Computed values

r2SCAN+rVV10 predicts that 1T-titanium diselenide (P-3m1, no. 164) has a volume of 22.1 Å3/atom. When it is measured, the volume is 21.80 Å³/atom (diffraction).

DFT (r2SCAN) predicts that Pd7SbTe2 (I4/mmm) has a number of electrons in occupied 4d states per Pd atom of 9.3, an occupied Pd 4d band centre relative to E_F of -3.02 eV, a number of electrons in occupied 5s states per Sb atom of 1.6, an occupied Sb 5s band centre relative to E_F of -10.27 eV, a number of electrons in occupied 5p states per Sb atom of 3.2 and an occupied Sb 5p band centre relative to E_F of -4.59 eV.

DFT (r2SCAN) gives monoclinic Al₃Au₂Ba (C2/m, no. 12) a number of electrons in occupied 5p states per Ba atom of 6.0, an occupied Ba 5p band centre relative to E_F of -13.72 eV, a number of electrons in occupied 5d states per Au atom of 9.6, an occupied Au 5d band centre relative to E_F of -5.57 eV, a number of electrons in occupied 3p states per Al atom of 2.4 and an occupied Al 3p band centre relative to E_F of -3.70 eV.

DFT (r2SCAN) gives rhombohedral ZnHgO₂ (R-3m, no. 166) a highest polar LO phonon frequency of 695 cm-1.

r2SCAN+rVV10 predicts that hexagonal WSe₂(0001) covered by cubic AlP(110) has a separation work of 0.241 J/m2, a shortest film–substrate distance of 3.43 Å and an interface dipole barrier of 0.0583 eV.

PBEsol+DMFT at 600 K with a fixed double counting, paramagnetic gives W2MnB2 (P4/mbm) (double counting: fixed, kelvin: 600) a paramagnetic DMFT band gap of 0.0 eV, a DMFT persistent local moment of 1.90 Bohr magnetons and a DMFT instantaneous local magnetic moment of 2.53 Bohr magnetons.

r2SCAN+U shifted to the HSE06 gap predicts that Ba4SrU3O12 (C2) has a static refractive index n(0) of 2.01, a high-frequency dielectric constant of 4.06, an optical constant n at 589 nm of 2.07, an optical birefringence (λ → ∞) of 0.061, a Δn(589 nm) of 0.091 and a direct absorption onset at α = 1 μm⁻¹ of 1.98 eV.

DFT (r2SCAN) gives monoclinic ZrHfCa₂O₆ (P2₁/c, no. 14) (evaluated at temperature T = 300 K) a wavenumber below which vibrational modes carry 50% of the heat current of 64 cm-1 and a wavenumber below which vibrational modes carry 90% of the heat current of 256 cm-1.

DFT (r2SCAN) gives orthorhombic Zn₂La₃Si₃ (Cmcm, no. 63) a ρλ product along the least favorable axis of 35.8 ×10⁻¹⁶ Ω m².

DFT (r2SCAN) gives monoclinic Ga₂Mg₃Sr (C2/m, no. 12) a real part of the dielectric constant at a wavelength of 633 nm of -3.7 and an ε_2 at 633 nm of 23.

r2SCAN+rVV10 predicts that monoclinic BaBiO₃(111) covered by δ-Ni₂Si(001) (remark: this method failed a lab check: work of separation) has a separation work of 3.17 J/m2.

DFT (r2SCAN) predicts that cubic W₃Ti (Fm-3m, no. 225) has a theoretical density of 15.77 g/cm^3, an energy relative to competing phases of 35 meV/atom, a cohesive energy of the solid of 7.19 eV/atom and a Fermi-level density of states of 0.78 per eV per atom.